DFT results

## TiCoNiGe [F-43m, No. 216]
r2SCAN + SOC results
μ_orb of Co (spins ∥ [1 −1 1]): 0.038 μ_B
μ_orb of Ni (spins ∥ [1 −1 1]): 0.010 μ_B
μ_orb of Co (spins ∥ [110]): 0.042 μ_B
μ_orb of Ni (spins ∥ [110]): 0.009 μ_B

## bixbyite In2O3
PBE0 results
cell volume per atom: 13.0 Å³ per atom
experimental value: volume 12.94 Å³/atom (diffraction)

## Hf2AlN MAX phase [P63/mmc, No. 194], interstitial Ru (Ru_i)
r2SCAN results
V(host + one Ru atom) − V(host): 8.6 Å³
ΔM_tot of the cell on adding one Ru atom: 0.00 μ_B

## Li2Pd3P [R-3m, No. 166]
r2SCAN results
unscreened intraband plasma energy: 4.57 eV
smallest principal Drude plasma energy ħω_p: 4.36 eV
ħω of the lowest plasmon: 17.47 eV
solar absorptance αs (opaque): 45 %
visible light transmittance of a 10 nm film: 32 %
spectral width of the hyperbolic regime: 0.00 eV

## ZnAl2S4 [I-4, No. 82]
r2SCAN results
elastic constant C11: 74.8 GPa
elastic constant C12: 36.0 GPa
elastic constant C13: 41.1 GPa
elastic constant C33: 81.2 GPa
elastic constant C44: 45.2 GPa
elastic constant C66: 43.9 GPa

## Zn2InF8 [P-1, No. 2]
r2SCAN + SOC results
anisotropy constant K: 0.0057 MJ/m³
MAE: 0.0024 meV per magnetic atom
total spin magnetisation (μ₀M_spin): 0.08 T

## Rb4CoSi2O7 [P-1]
r2SCAN+U results
energy above hull (E_hull): 26 meV/atom
theoretical density: 3.61 g/cm³

## monoclinic ZrO2 [P21/c], Ca on Zr's site next to a vacancy of O
HSE06 results
Eb for Fermi level in the middle of the gap (energy cost of separating the pair): 1.45 eV
Eb for Fermi level at the conduction band minimum (energy cost of separating the pair): -0.18 eV

## TlLaTe2 [R-3m, No. 166]
r2SCAN+rVV10 results
theoretical density: 6.63 g/cm³
signed distance to the hull of all other phases (positive above): -5 meV/atom
cohesive energy per atom: 4.20 eV/atom

## Sr5Ag2O8 [I4/mmm, No. 139]
r2SCAN results
Fröhlich α (electrons): 2.25
electron-polaron binding energy Eb: 105 meV
m*_pol (electron): 1.0 m0
hole–LO-phonon Fröhlich coupling αh: 4.01
Eb (hole polaron): 192 meV

## Na2Mg2US6 [C2/m]
r2SCAN results
magnitude of the Mg quadrupole coupling constant: 1.17 MHz
highest ν_NQR(Mg): 0.347 MHz
uranium electric field gradient (Vzz): 4.37 ×10²¹ V/m²
EFG asymmetry parameter η at the U site: 0.10

## SrCoRuO5 [C2/c]
r2SCAN+U results
remark: elastically unstable
elastic constant C11: 168 GPa
elastic constant C12: 79.5 GPa
elastic constant C13: 68.5 GPa
elastic constant C22: 255 GPa
elastic constant C23: 95.7 GPa
elastic constant C33: 227 GPa

## BaGaSb3 [Cc]
r2SCAN+rVV10 results
average QTAIM atomic volume of Ba: 29.9 Å³
average QTAIM atomic volume of Ga: 22.4 Å³
average QTAIM atomic volume of Sb: 39.2 Å³

## ZnBeTe2(1 0 0) surface [Pna21, No. 33]
r2SCAN+rVV10 results
γ_surf: 0.46 J m⁻²

## ZnRh2O4 spinel, In-for-Zn substitution (In_Zn), at the allowed chemical potentials that minimize its formation energy
r2SCAN with HSE06 band edges results
remark: further charges may be stable
defect formation energy E^f for a mid-gap Fermi level: 0.99 eV

## CdO [I4/m, No. 87]
r2SCAN + SOC results
valence-band spin splitting: 0.00 meV
valence-band linear Rashba/Dresselhaus spin-splitting coefficient: 0.00 eV Å
SOC-induced conduction-band spin splitting: 0.00 meV
conduction-band spin-splitting constant α: 0.00 eV Å

## PtTe2 [P-3m1, No. 164], +0.5% [11-20] uniaxial strain
LDA results
remark: without LO-TO splitting
ω_max(Γ): 172 1/cm

## Hf2Zr3 [C2/c]
r2SCAN results
hafnium electric field gradient (Vzz): 8.32 ×10²¹ V/m²
EFG asymmetry parameter η at the Hf site: 0.05
magnitude of the Hf quadrupole coupling constant: 678 MHz
highest ν_NQR(Hf): 145 MHz

## Sr2Pd4ZnIn3 [P-4m2, No. 115]
r2SCAN results
spectral width of the hyperbolic regime: 0.00 eV
average interband ε₂ between 800 and 2500 nm: 35

## Cd0.5625Zn0.4375Se/Hg0.6875Cd0.1875Mg0.125S0.875Se0.125 heterostructure on Zn0.5Cd0.5Se(001)
HSE06 + SOC results
CBO (Hg0.6875Cd0.1875Mg0.125S0.875Se0.125 relative to Cd0.5625Zn0.4375Se): -0.808 eV
VBO (Cd0.5625Zn0.4375Se relative to Hg0.6875Cd0.1875Mg0.125S0.875Se0.125): 0.110 eV
calculated bandgap of Cd0.5625Zn0.4375Se: 1.68 eV
calculated bandgap of Hg0.6875Cd0.1875Mg0.125S0.875Se0.125: 0.985 eV

## Fe2Cr4O15(2 0 1) surface [C2, No. 5]
r2SCAN+U+rVV10 results
γ_surf: 0.19 J m⁻²

## La2YNi [P4mm], (110) surface, 4.9 Å film
HSE06 results
remark: doubtful: it includes the strain energy of another functional's geometry
γ_surf: 0.66 J m⁻²

## Ag2CuAsSe4 [I-4], Ag vacancy, site 2a at 0 0 0
r2SCAN+rVV10 with HSE06 band edges results
(0/-) thermodynamic transition level above the valence band edge: 0.09 eV
(0/-) thermodynamic transition level below the conduction band edge: 0.32 eV

## monoclinic Ga2O3, Mg–S defect pair (Mg_Ga–S_O)
HSE06 results
Eb for Fermi level in the middle of the gap (energy cost of separating the pair): -0.09 eV
Eb for Fermi level at the conduction band minimum (energy cost of separating the pair): -0.09 eV
Eb for neutral defects (energy cost of separating the pair): 0.82 eV

## VNi2Rh [Pmmn, No. 59]
r2SCAN results
L*: 87
a* coordinate in CIELAB color space: -1
b* (CIELAB color): -2
C*: 2

## SrCa4P8 [C2/m, No. 12], C-for-P substitution (C_P), 4i, frac. coords. 0.45 0 0.34, growth conditions minimizing the defect's E_form
r2SCAN with HSE06 band edges results
defect formation energy E^f for a mid-gap Fermi level: 3.01 eV

## C30H20OS [P-1, No. 2]
rVV10 results
conduction-band effective mass: 2.37 m0

## cubic SrZrO3 (100)/TiO2 (100) [P42/mnm] junction
r2SCAN+rVV10 results
work of separation (WoS): 1.46 J m⁻²
closest atomic contact across the interface: 1.84 Å
interface dipole potential: -2.80 eV

## Ge5SiN8 [R-3m]
HSE06 results
calculated minimum vertical band gap: 3.492 eV

## AgTlSiSe4 [I-4, No. 82]
WC results
cell volume per atom: 25.2 Å³ per atom

## Cs2NaSb [P63/mmc, No. 194]
r2SCAN+rVV10 results
energy above hull (E_hull): 0.0 meV/atom
cohesive energy per atom: 1.95 eV/atom
theoretical density: 3.84 g/cm³
formation energy with SOC: -0.576 eV/atom

## NaScS2 [R3m, No. 160]
PBEsol results
E_f: -1.76 eV/atom